DFT results

YB6 (space group Pm-3m) was studied in r²SCAN, where its dν/dP of the highest-wavenumber mode equals 10.3 cm-1/GPa, its Grüneisen parameter of the highest-frequency mode equals 1.37, its min. Grüneisen γ (modes ≥ 50 cm-1) equals 0.02 and its B equals 179 GPa. When it is measured, the bulk modulus is 165.9 GPa (cubic CaB6-type, 300 K, synchrotron X-ray diffraction in diamond anvil cell).

Within HSE, monoclinic Ag$_5$Hg$_4$P$_8$Cl$_5$ (space group No. 12) is found to have a calculated lowest direct bandgap of 2.22 eV.

The (11-3) surface of NaPr2IrO6 (space group P21/c) (ending in O over 2 O, from the bulk band edges) was studied in r²SCAN (remark: 4f levels left out), where its E$_{vac}$ − E$_{VBM}$ equals 4.50 eV.

cubic Ti$_3$TaC$_4$ (space group No. 221) was studied in r²SCAN, where its nearest-neighbour bond length d(Ta–C) equals 2.18 Å and its nearest-neighbour bond length d(Ti–C) equals 2.18 Å.

Within r²SCAN, tetragonal In$_{15}$Sn$_4$Bi (space group No. 123) is found to have an average In Bader charge of 0.06 e, an average Sn Bader charge of -0.16 e and an average Bi Bader charge of -0.28 e.

monoclinic Ni$_5$O$_8$ (space group No. 12) was studied in r²SCAN+U, where its lattice vibrational free energy at 50 K equals 80 meV/atom, its lattice vibrational free energy at 100 K equals 80 meV/atom, its lattice vibrational free energy at 200 K equals 74 meV/atom, its lattice vibrational free energy at 298 K equals 63 meV/atom, its lattice vibrational free energy at 600 K equals -4 meV/atom and its lattice vibrational free energy at 1000 K equals -148 meV/atom.

Within optB86b-vdW, trigonal TaTi$_3$CN$_3$ (space group No. 156) (in the TaW$_3$CN$_3$ lattice) is found to have a net magnetic moment μ of 0.08 μ_B/atom.

Within r²SCAN, CaLaO2(O2) (space group Cm) is found to have an average Ca vibrational frequency ω$_{av}$ of 202 cm^-1, an average La vibrational frequency ω$_{av}$ of 139 cm^-1 and an average O vibrational frequency ω$_{av}$ of 344 cm^-1.

cubic Ti$_6$ZnIn (space group No. 200) was studied in r²SCAN, where its calculated band gap equals 0.00 eV.

Within r²SCAN+rVV10, SrBi3 (space group C2/m) is found to have a bulk resistivity times mean free path along the axis where the product is largest of 97.2 ×10⁻¹⁶ Ω m².

triclinic Li$_3$FeV(PO$_4$)$_2$(OH)$_2$ (space group No. 1) was studied in r²SCAN+U shifted to the HSE06 gap, where its calculated absorption onset relative to the band gap equals 1.24 eV, its photon energy hν at the 10 per micron onset of direct absorption equals 3.47 eV, its direct absorption coefficient at 589 nm equals 0.00 per μm and its photovoltaic efficiency limit of a 0.5 μm film from direct optical transitions equals 2.6 %.

Within r²SCAN + SOC, cubic ordered In$_{0.25}$Al$_{0.75}$As (space group No. 215) is found to have a carrier concentration n = p in the undoped material at 900 K of 1.7e+15 cm^-3.

amorphous Ge12Sb11Te77 was studied in r²SCAN+rVV10 (remark: a learned potential made the glass), where its mass density equals 5.657 g/cm³, its elastic modulus equals 19.843 GPa, its average coordination number equals 2.594, its average bond length d$_{avg}$ equals 2.804 Å and its formation energy equals 0.065 eV atom⁻¹.

CaPdP (space group Pmc21) was studied in r²SCAN, where its Ca 3d partial density of states at the Fermi level per eV per Ca atom equals 0.019, its Pd 4d partial density of states at the Fermi level per eV per Pd atom equals 0.032 and its P 3p partial density of states at the Fermi level per eV per P atom equals 0.045.

monoclinic Na$_2$Ca$_2$NpO$_6$ (space group No. 12) was studied in r²SCAN, where its separation of the two highest valence bands in the VBM spin channel equals 0.88 eV and its energy separation between the spin-up and spin-down valence-band maxima equals 0.74 eV.

Within r²SCAN, rhombohedral Sc$_2$Zn$_{16}$In (space group No. 160) is found to have a reflectivity (450 nm) of 68 %, a reflectivity (550 nm) of 61 %, a reflectivity (633 nm) of 59 % and a reflectivity (650 nm) of 59 %.

Within HSE, hexagonal Mo$_2$Se$_3$S (space group No. 187) is found to have an electronic contribution to the dielectric constant of 12.3, a refractive index n of 3.51, a n$_{max}$ − n$_{min}$ of 1.427, a below-bandgap Fresnel reflectance of 0.310 and an electronic contribution to the polarizability of 22.6 Å³ per formula unit.

trigonal InMoO$_4$ (space group No. 164) was studied in r²SCAN+U, where its electronic contribution to the dielectric constant equals 3.46, its ionic dielectric constant equals 15.5, its refractive index n equals 1.86, its n$_{max}$ − n$_{min}$ equals 0.099, its below-bandgap Fresnel reflectance equals 0.091 and its electronic contribution to the polarizability equals 11.7 Å³ per formula unit.

triclinic BaSrY$_2$O$_5$ (space group No. 1) was studied in GGA-PBEsol, where its average volume per atom equals 16.4 Å3/atom.

Within r²SCAN+rVV10, amorphous Si$_{27.6}$B$_{6.9}$O$_{65.5}$ (remark: a learned potential made the glass) is found to have a mass density of 2.117 g/cm³, an elastic modulus of 52.419 GPa, a mean number of nearest neighbours around a cation of 3.803, an average bond length d$_{avg}$ of 1.579 Å and a formation energy of -2.880 eV atom⁻¹.

Within HSE, monoclinic Rb$_2$PuS$_3$ (space group No. 12) is found to have a calculated lowest direct bandgap of 1.72 eV.

Within r²SCAN, tetragonal ZnIn$_2$SnP$_4$ (space group No. 121) (temperature: 600 K) is found to have a phononic part of the thermal conductivity of 16 W/(m·K), a κ$_L$ (isotopically pure) of 16 W/(m·K), a phonon thermal conductivity for a grain size of 100 nm of 6.3 W/(m·K), a lattice thermal diffusivity α$_L$ of 9.3 mm²/s, a C$_V$ per unit volume of 1.67 MJ/(m³ K) and a specific-heat-weighted anharmonic phonon linewidth in percent of frequency of 0.93.

Within r²SCAN+U, Mg2FeRuO6 (space group R3) is found to have a bulk modulus B$_0$ of 181 GPa.

Within MACE-MPA-0 (machine-learned potential), RuCoNiAl3 (space group P4mm) is found to have a lowest zone-center optical phonon frequency (negative if imaginary) of 123.4 cm^-1.